Calculated properties

At the PBE level, rock-salt SrTe [No. 225] shows a volume of 38.0 Å³ per atom. At the r²SCAN level, Sr$_{2}$Cd$_{17}$ [No. 166] shows a volume of 23.4 Å³ per atom. According to PBE, ScGaN2 [P3m1] has a volume of 13.3 Å³ per atom. At the r²SCAN level, K$_{2}$PoO$_{3}$ [No. 173] shows a volume of 20.1 Å³ per atom. At the LDA level, InAl3Sb4 [P-4m2] shows a volume of 29.9 Å³ per atom. At the PBE level, KMgSn [P4/nmm] shows a volume of 34.0 Å³ per atom. At the PBE level, Sm2ReOs3 [P63/mmc] shows a volume of 18.8 Å³ per atom. According to PBE, Ti$_{4}$Ni$_{9}$Ga$_{3}$ [No. 221] has a volume of 12.6 Å³ per atom. When unstrained NaBr (Fm-3m) is measured, the volume is 26.65 Å³/atom (305 K, diffraction). At the PBEsol level, rock-salt NaBr [No. 225] (+2% uniaxial deformation along [001]) shows a volume of 26.2 Å³ per atom. According to LDA, LiYS2 [R-3m] has a volume of 19.0 Å³ per atom. When LuH2 (Fm-3m) at ambient pressure is measured, the volume is 10.62 Å³/atom (diffraction). According to MACE-MPA-0 (machine-learned potential), fluorite-type LuH2 [Fm-3m] (at 2 GPa) has a volume of 10.3 Å³ per atom. At the PET-OMat-S (machine-learned potential) level, Ni2GaAs [Pmn21] shows a volume of 13.7 Å³ per atom. According to PBEsol, ordered ZnS$_{0.5}$Te$_{0.5}$ [No. 160] has a volume of 23.4 Å³ per atom. According to r²SCAN+D4, P2O2F4 [P21] has a volume of 15.0 Å³ per atom. According to r²SCAN, CaGaSn [No. 194] has a volume of 25.6 Å³ per atom. According to r²SCAN, SnNi2Tm [Fm-3m, no. 225] has a volume of 16.1 Å³ per atom.